FeAl2O4 (Fd-3m): theory against experiment

### Poisson's ratio
| source | value | notes |
|---|---|---|
| GGA-PBEsol | 0.329 | calculated |
| B3LYP | 0.307 | calculated |
| PBE+U | 0.308 | calculated |
| AM05 | 0.32 | calculated |
| LAK | 0.312 | calculated |
| DFT-LDA | 0.325 | calculated |
| r²SCAN | 0.322 | calculated |
| PBE0 | 0.317 | calculated |
| r2SCAN+U | 0.317 | calculated |
| HSEsol | 0.323 | calculated |
| optB86b-vdW | 0.346 | calculated |
| vdW-DF-cx | 0.34 | calculated |
| rev-vdW-DF2 | 0.335 | calculated |
| HSE | 0.316 | calculated |
| measured | 0.324 | spinel, 298 K, Hill average from single-crystal constants, ultrasonic pulse |

### C11
| source | value | notes |
|---|---|---|
| r2SCAN0 | 289 GPa | calculated |
| PBE0 | 274 GPa | calculated |
| HSEsol | 285 GPa | calculated |
| GGA-PBEsol | 262 GPa | calculated |
| AM05 | 266 GPa | calculated |
| optB86b-vdW | 238 GPa | calculated |
| vdW-DF-cx | 246 GPa | calculated |
| HSE | 274 GPa | calculated |
| r²SCAN | 277 GPa | calculated |
| DFT-LDA | 296 GPa | calculated |
| vdW-DF3-opt2 | 250 GPa | calculated |
| B3LYP | 267 GPa | calculated |
| rev-vdW-DF2 | 244 GPa | calculated |
| r2SCAN+rVV10 | 279 GPa | calculated |
| measured | 266 GPa | hercynite, spinel, single crystal, 298 K |

### C12
| source | value | notes |
|---|---|---|
| HSE | 173 GPa | calculated |
| r²SCAN | 174 GPa | calculated |
| BEEF-vdW | 151 GPa | calculated |
| PBE0 | 174 GPa | calculated |
| GGA-PBEsol | 166 GPa | calculated |
| vdW-DF3-opt2 | 166 GPa | calculated |
| HSEsol | 183 GPa | calculated |
| B3LYP | 164 GPa | calculated |
| optB86b-vdW | 171 GPa | calculated |
| r2SCAN+D4 | 177 GPa | calculated |
| vdW-DF-cx | 170 GPa | calculated |
| r2SCAN+rVV10 | 178 GPa | calculated |
| LAK | 169 GPa | calculated |
| DFT-LDA | 172 GPa | calculated |
| measured | 182.5 GPa | single crystal, MHz ultrasonics |

### Formation energy
| source | value | notes |
|---|---|---|
| the RPA on formation and cohesion (on r2SCAN's orbitals) | -2.84 eV/atom | calculated |
| DFT-LDA | -2.67 eV/atom | calculated |
| r2SCAN+D4 | -2.776 eV/atom | calculated |
| HSE | -2.726 eV/atom | calculated |
| MS2 | -2.562 eV/atom | calculated |
| r2SCAN+U | -2.86 eV/atom | calculated |
| GGA-PBE | -2.37 eV/atom | calculated |
| BLYP | -2.567 eV/atom | calculated |
| PBE+U | -2.819 eV/atom | calculated |
| PBE0 | -2.731 eV/atom | calculated |
| r2SCANh | -2.825 eV/atom | calculated |
| GGA-PBEsol | -2.442 eV/atom | calculated |
| HSEsol | -2.797 eV/atom | calculated |
| r²SCAN | -2.724 eV/atom | calculated |
| measured | -1966.5 kJ/mol, or -2.9116 eV/atom | formation enthalpy |
| measured | -1966 kJ/mol, or -2.911 eV/atom | formation enthalpy |
| measured | -470 kcal/mol, or -2.91 eV/atom | formation enthalpy, 298 K |
| measured | -1995.3 kJ/mol, or -2.9543 eV/atom | formation enthalpy, 298 K |

### C44
| source | value | notes |
|---|---|---|
| rev-vdW-DF2 | 106 GPa | calculated |
| vdW-DF-cx | 105 GPa | calculated |
| DFT-LDA | 104 GPa | calculated |
| LAK | 123 GPa | calculated |
| BEEF-vdW | 110 GPa | calculated |
| r2SCAN+D4 | 116 GPa | calculated |
| r²SCAN | 116 GPa | calculated |
| GGA-PBEsol | 105 GPa | calculated |
| optB86b-vdW | 106 GPa | calculated |
| PBE0 | 125 GPa | calculated |
| r2SCAN+rVV10 | 115 GPa | calculated |
| HSE | 125 GPa | calculated |
| AM05 | 104 GPa | calculated |
| B3LYP | 126 GPa | calculated |
| measured | 133.5 GPa | single crystal, MHz ultrasonics |

### Lattice constant a
| source | value | notes |
|---|---|---|
| DFT-LDA | 8.044 Å | calculated |
| HSEsol | 8.084 Å | calculated |
| PBE0 | 8.138 Å | calculated |
| BLYP | 8.272 Å | calculated |
| GGA-PBEsol | 8.128 Å | calculated |
| BEEF-vdW | 8.233 Å | calculated |
| r²SCAN | 8.132 Å | calculated |
| optB86b-vdW | 8.167 Å | calculated |
| HSE | 8.139 Å | calculated |
| optB88-vdW | 8.185 Å | calculated |
| revTPSS | 8.163 Å | calculated |
| RPBE | 8.28 Å | calculated |
| GGA-PBE | 8.208 Å | calculated |
| AM05 | 8.136 Å | calculated |
| measured | 8.15 Å | hercynite, spinel, 298 K, X-ray diffraction |
| measured | 8.12 Å | H1_1 (spinel type), diffraction |